skutterudite CoAs3, Ge replacing As, in the growth that favours it most
functional: r2SCAN with HSE06 band edges
defect formation energy with E_F halfway between the VBM and CBM: -0.40 eV

C10H16N2O7 (P1)
functional: r2SCAN+rVV10
a-axis hole mass m_h,a: 10 mₑ

BaZnSiO4 (P6_3)
functional: r2SCAN meta-GGA
volume per atom: 15 A^3/atom

Mn2CoSb (Imm2)
functional: r2SCAN meta-GGA
number of electrons in occupied 3d states per Mn atom: 5.7
occupied Mn 3d band center relative to the Fermi level: -3.19 eV
number of electrons in occupied 3d states per Co atom: 7.9
occupied Co 3d band center relative to the Fermi level: -2.58 eV
number of electrons in occupied 5s states per Sb atom: 1.6
occupied Sb 5s band center relative to the Fermi level: -11.03 eV

Fe21Al2B6 (Fm-3m)
functional: r2SCAN+SOC
m_L(Al) with spins along the a direction: 0.003 μ_B

Ag3Cd4F12 (Im-3)
functional: r2SCAN meta-GGA
calculated electronic band gap: 0.0 eV

LiHoS2 (R-3m), hole carriers
functional: r2SCAN+SOC
Seebeck coefficient at 600 K and a carrier concentration of 1e+18 cm⁻³: 655 uV/K
Seebeck coefficient at 600 K and a carrier concentration of 1e+19 cm⁻³: 457 uV/K
Seebeck coefficient at 600 K and a carrier concentration of 1e+20 cm⁻³: 262 uV/K
Seebeck coefficient at 600 K and a carrier concentration of 1e+21 cm⁻³: 108 uV/K

C6H10 (P-1)
functional: r2SCAN+rVV10 shifted to the HSE06 gap
direct absorption onset at α = 1 μm⁻¹: 5.85 eV
calculated absorption onset relative to the band gap: 0.02 eV
direct absorption onset at α = 10 μm⁻¹: 5.88 eV
α at 589 nm (direct transitions only): 0.00 per μm
η_max of an ideal 0.5 μm thick solar cell (direct transitions only): 0.0 %

YSc2SnC (P4/mmm)
functional: r2SCAN meta-GGA
shear modulus: 78.6 GPa
Young's modulus of elasticity: 186 GPa
Poisson ratio: 0.19
D_calc: 5.10 g cm⁻³
bulk modulus: 98.9 GPa
universal elastic anisotropy index: 0.10

Ga2GeTe (Pmn2_1)
functional: G0W0 from r2SCAN (with r2SCAN's spin-orbit coupling added)
calculated lowest direct G₀W₀ quasiparticle gap including SOC: 0.44 eV
smallest vertical gap minus band gap by single-shot GW including spin-orbit effects: 0.00 eV

LaCo6Ge4 (P-6m2)
functional: r2SCAN meta-GGA
bulk modulus B: 120 GPa

AuCu3-type NpPd3
functional: r2SCAN meta-GGA
energy above the convex hull: 0.0 meV/atom
cohesive energy E_c: 4.89 eV per atom
D_calc: 13.15 g cm⁻³
ΔH_f (incl. SOC): -0.726 eV per atom

Fr2KCrCl6 (Fm-3m)
functional: r2SCAN+U+rVV10
spacing between the uppermost valence band and the next one of like spin: 0.00 eV

ordered ScBiTe0.5Se0.5 (P4mm), +2% biaxial strain in the (100) plane
functional: DFT (PBEsol)
volume per atom: 26 A^3/atom

Mo3Sb7 (Im-3m)
functional: r2SCAN meta-GGA
Drude plasma energy: 2.4 eV
rms Fermi velocity: 0.24 ×10⁶ m/s
density of states at the Fermi level for both spins: 0.86 per eV per atom
λ: 1.24
transport electron-phonon coupling constant: 1.23
median phonon energy weighted by α_tr²F(ω)/ω: 12 meV
observed: electron–phonon coupling constant 0.57 (polycrystal, by McMillan's formula, McMillan equation)

Nb3Ag2 (P63/mmc)
functional: DFT (PBEsol)
remark: without LO-TO splitting
ω_max(Γ): 245 cm-1